Calculated properties

- Ni3Sn-type InNi$_3$, bismuth substituting for nickel, on 1 of 18 sublattice sites: PBEsol a 5.351 Å, length of lattice vector c 4.270 Å, mean dopant–neighbour distance over the 12 closest atoms 2.741 Å, relative change in volume per atom 5.108 %
- C$_4$H$_{12}$CuN$_2$O$_4$ (space group P2$_1$/c): HSE06+D3 a 5.366 Å, b lattice parameter 10.19 Å, ρ$_{calc}$ 1.879 g/cc, average nearest-neighbour interatomic distance 1.148 Å, lattice angle β of the conventional cell 106.0 deg, shortest Cu–X distance (X in the first shell) 1.975 Å; vs experiment: a = 5.452, b = 10.22, c = 7.518 Å (single crystal, 295 K, single-crystal X-ray diffraction, on the paper's own axes)
- Cd$_2$MgTe$_3$ (space group Cmc2$_1$), under uniaxial strain of -1.5% in the [001] direction: r2SCAN a 13.89 Å, b lattice parameter 8.020 Å, length of lattice vector c 7.445 Å, ρ$_{calc}$ 5.061 g/cc, average nearest-neighbour interatomic distance 2.804 Å, shortest Mg–X distance (X in the first shell) 2.785 Å
- Ga$_2$In$_2$N$_3$As (space group Pmm2), biaxial ε$_∥$ = +1.2%, (010) plane: r2SCAN a 3.521 Å, b lattice parameter 3.578 Å, length of lattice vector c 10.24 Å, ρ$_{calc}$ 6.257 g/cc, average nearest-neighbour interatomic distance 2.112 Å, shortest N–X distance (X in the first shell) 2.024 Å
- tetradymite-type Sb$_2$Te$_2$Se (space group R$\bar{3}$m): r2SCAN+D3 a 4.196 Å, length of lattice vector c 30.472 Å; vs experiment: a = 4.188, c = 29.937 Å (302 K, diffraction)
- AlMoN$_2$ (space group P3m1), carbon substituting for nitrogen (next to 3 Al and 1 Mo), 25% C substitution: r2SCAN a 3.121 Å, length of lattice vector c 5.526 Å, mean dopant–neighbour distance over the 4 closest atoms 1.946 Å, relative change in volume per atom 4.784 %
- Mn5Si3-type Y$_5$Si$_3$, palladium substituting for silicon, on 1 of 12 sublattice sites: r2SCAN a 8.448 Å, length of lattice vector c 6.399 Å, mean dopant–neighbour distance over the 11 closest atoms 3.207 Å, relative change in volume per atom 0.136 %
- MoV$_2$SrO$_8$ (space group C2/m): PBEsol a 9.580 Å, b lattice parameter 5.524 Å, length of lattice vector c 6.698 Å, ρ$_{calc}$ 3.874 g/cc, average nearest-neighbour interatomic distance 1.806 Å, mean nearest-neighbour (NN) distance of strontium for a coordination number of 6 2.637 Å
- Ni$_2$PtPdGe$_2$ (space group P4mm), gallium substituting for germanium (next to 4 Ni, 1 Pd and 4 Pt), on 1 of 8 sublattice sites: r2SCAN a 3.611 Å, length of lattice vector c 6.208 Å, mean dopant–neighbour distance over the 9 closest atoms 2.510 Å, relative change in volume per atom -0.264 %
- ordered CuIn$_{0.5}$Al$_{0.5}$O$_2$ (space group P2/m): r2SCAN a 5.400 Å, b lattice parameter 3.060 Å, length of lattice vector c 5.976 Å, ρ$_{calc}$ 5.888 g/cc, average nearest-neighbour interatomic distance 1.886 Å, lattice angle β of the conventional cell 108.0 deg
- Al$_2$InAs$_2$Sb (space group I$\bar{4}$m2): r2SCAN a 4.225 Å, length of lattice vector c 18.00 Å
- ordered In$_{0.2}$Ga$_{0.6}$Al$_{0.2}$Sb (space group R3m): r2SCAN a 4.402 Å, length of lattice vector c 54.03 Å, ρ$_{calc}$ 5.274 g/cc, average nearest-neighbour interatomic distance 2.674 Å